First-principles data

r2SCAN shifted to the HSE06 gap gives monoclinic WMg2AgO6 (P21/c) a refractive index at long wavelengths of 2.57, an electronic permittivity of 6.63, a birefringence at long wavelengths of 0.607, a birefringence at 589 nm of 1.585, an onset of direct absorption at 1 per μm of 1.87 eV and a theoretical onset above band gap of 0.13 eV.

TPSS predicts that tetragonal TaScP (P4/nmm) has a volume of 17 Å³ per atom.

r2SCAN with hybrid band edges predicts that the interface between a-Ta0.8Ba0.2O2.2 and 4H-SiC (remark: a learned potential made the glass) has a hole barrier of 2.239 eV.

r2SCAN+rVV10 shifted to the HSE06 gap predicts that Ba2GeSe5 (P21/c) has a theoretical onset above band gap of 0.21 eV, an onset of direct absorption at 10 per μm of 2.48 eV, a direct absorption at 589 nm of 0.00 per μm and an efficiency of an ideal solar cell 0.5 μm thick by direct absorption of 15.8 %.

HSE06 predicts that monoclinic Zn3Se2S (Cc) has a theoretical least direct gap of 2.68 eV.

r2SCAN gives rhombohedral IrCo3Hf4 (R-3m) a states at the Fermi level of 0.40 per eV per atom.

r2SCAN+rVV10 shifted to the HSE06 gap gives trigonal PaTlKCl6 (P-31c) an onset of direct absorption at 1 per μm of 4.74 eV, a theoretical onset above band gap of 1.35 eV, an onset of direct absorption at 10 per μm of 6.14 eV, a direct absorption at 589 nm of 0.00 per μm and an efficiency of an ideal solar cell 0.5 μm thick by direct absorption of 0.2 %.

r2SCAN gives Yb5O4(SeO3)2Cl3 (C2/m) a nearest neighbours (Se–O) of 1.65 Å, a nearest neighbours (Yb–O) of 2.15 Å and a nearest neighbours (Yb–Cl) of 2.77 Å.

r2SCAN gives monoclinic Sn2NiSc2 (C2/m) a permittivity at 633 nm (ε1) of 2.3 and a permittivity at 633 nm (ε2) of 17.

r2SCAN with HSE06 band edges predicts that a P atom occupying a S lattice site in tetragonal In2S3 (lattice site 16h, frac. coords 0 0.02 0.41, in the growth limit where the defect forms most readily) has a formation energy with Fermi level at valence band top (charge +1) of 1.21 eV, a formation energy with Fermi level at valence band top (charge 0) of 1.57 eV and a formation energy with Fermi level at valence band top (charge -1) of 2.21 eV.

PET-OMAD-S (machine-learned potential) gives Ag2HgGeSSe3 (Cm) a volume of 25 Å³ per atom.

r2SCAN predicts that alpha-NaFeO2-type SrHfN2 (R-3m) (-2% biaxial strain in the (0001) plane) has a lattice constant a of 3.269 Å, a lattice constant c of 17.85 Å, a density of 8.868 g/cm³, a mean distance to the nearest neighbour of 2.321 Å, a shortest distance from Sr to its first shell of neighbours of 2.604 Å and a longest distance from Sr to its first shell of neighbours of 2.604 Å. As measured, unstrained SrHfN2 (R-3m) has a = 3.345, c = 17.678 Å (powder X-ray diffraction).

r2SCAN gives the ZnTe(110)–Pb interface an interface energy of 0.254 J/m².

r2SCAN gives Mn3Ni12Cu (P4/mmm) (remark: metallic, and in good metals electrons carry most of the heat) a bulk over shear modulus of 2.02, a longitudinal sound speed of 6.08 km/s, a transverse sound speed of 3.32 km/s, a mean sound speed of 3.70 km/s, a Debye temperature of 495 K and a minimum lattice thermal conductivity of 1.4 W/(m K).

r2SCAN predicts that hexagonal Hf2Ge (P-62m) has a unscreened plasma energy of free electrons of 3.05 eV, a least unscreened plasma energy over polarisations of 2.00 eV, a lowest plasmon of 18.20 eV, a sunlight absorbed by an opaque piece of 46 %, a daylight through a 10 nm film of 18 % and a width of hyperbolic range of 0.00 eV.

SOGGA11 gives monoclinic AuCu2Na3C6 (C2/m) a shear modulus (Hill average) of 14.59 GPa, a Young's modulus (Hill average) of 38.12 GPa, a highest zone-centre vibration of the computed cell of 1969 cm⁻¹, a Poisson's ratio (Hill average) of 0.306, a longitudinal speed of sound in a polycrystal of 4.122 km/s and a transverse speed of sound in a polycrystal of 2.179 km/s.

r2SCAN predicts that BaSrAg2Te2F2 (P4mm) has an isochoric specific heat at 298 K of 0.262 J/(g K).

r2SCAN gives cubic AgZrF6 (Fm-3m) (remark: doubtful) a mean distance to the nearest neighbour of 2.035 Å, a lattice constant a of 8.417 Å and a mean distance from the Zr site to its 6 nearest neighbours of 2.012 Å.

AM05 predicts that cubic Bi3Rh4Mn4Sb (P-43m) (remark: doubtful: it includes the strain energy of another functional's geometry) has a formation energy of 0.0 eV per atom.

r2SCAN+SOC gives free holes in tetragonal ordered Cd0.75Zn0.25Te (I-42m) a Seebeck coefficient at 900 K (doping 1e+18 per cm³) of 618 μV/K, a Seebeck coefficient at 900 K (doping 1e+19 per cm³) of 424 μV/K, a Seebeck coefficient at 900 K (doping 1e+20 per cm³) of 234 μV/K and a Seebeck coefficient at 900 K (doping 1e+21 per cm³) of 92 μV/K.

HSE06 predicts that substitutional Ge paired with substitutional Ge in Si has a binding energy (positive if they attract) (Ge_Si(0) + Ge_Si(0) → Ge_Si–Ge_Si(0)) of 0.00 eV.

MACE-MPA-0 (machine-learned potential) predicts that Co2CuAl4 (R-3m) has a lowest optical phonon at the zone centre (negative if imaginary) of 116.3 cm⁻¹.

HSE06 predicts that bromellite (BeO) has a theoretical least direct gap of 9.62 eV. Experiment gives it a band gap of 10.6 eV (wurtzite).

r2SCAN+rVV10 gives monoclinic SbTeSe3 (P21/m) a plasma frequency of 2.88 eV, a rms Fermi velocity of 5.09 ×10⁵ m/s, a resistivity times mean free path of 31.4 ×10⁻¹⁶ Ω m², a lowest plasma frequency of 1.43 eV, a highest plasma frequency of 3.50 eV and a resistivity times mean free path along best axis of 21.6 ×10⁻¹⁶ Ω m².

r2SCAN predicts that orthorhombic GaZn2PtBa (Imm2) has a states at the Fermi level of 0.43 per eV per atom.

r2SCAN gives SrS (Pm-3m) (remark: without LO-TO splitting) a highest zone-center phonon frequency of 125 cm⁻¹. As measured, SrS (Fm-3m) has a zone-centre TO phonon of 185 cm⁻¹.

r2SCAN gives Ca2TiO4 (P4122) (+1.5% uniaxial strain along [001], other dimensions held) a mean electron effective mass of 1.48 electron masses.

r2SCAN with HSE06 band edges gives a N atom occupying a S lattice site in orthorhombic ZnHg2S3 (Cmc21) (4a site, fractional coordinates 0, 0.36, 0.85, growth limit where the defect forms most readily) a formation energy with Fermi level at valence band top (charge +2) of 3.29 eV, a formation energy with Fermi level at valence band top (charge +1) of 3.57 eV and a formation energy with Fermi level at valence band top (charge -1) of 4.46 eV.

r2SCAN+SOC predicts that orthorhombic SnSrO3 (Cmcm) has a valence spin splitting of 0.00 meV, a valence spin splitting coefficient α of 0.00 eV Å, a conduction spin splitting of 0.00 meV and a conduction spin splitting coefficient α of 0.00 eV Å.

r2SCAN gives rhombohedral PdAg3F8 (R-3m) a volume of 14 Å³ per atom.

r2SCAN gives Er(SeO3)Cl (Pnma) (at 600 K) a lattice thermal conductivity of 1.2 W/(m K), an isotopically pure lattice thermal conductivity of 1.2 W/(m K), a lattice thermal conductivity in 100 nm grains of 1.1 W/(m K), a lattice thermal diffusivity of 0.57 mm²/s, an isochoric heat capacity of 2.14 MJ/(m³ K) and a heat capacity weighted anharmonic linewidth percent of frequency of 6.6.

r2SCAN gives monoclinic PbO2 (C2/m) (remark: without LO-TO splitting) a highest zone-center phonon frequency of 636 cm⁻¹. Experimentally, PbO2 (P42/mnm) has a highest zone-centre phonon of 653 cm⁻¹ (Raman).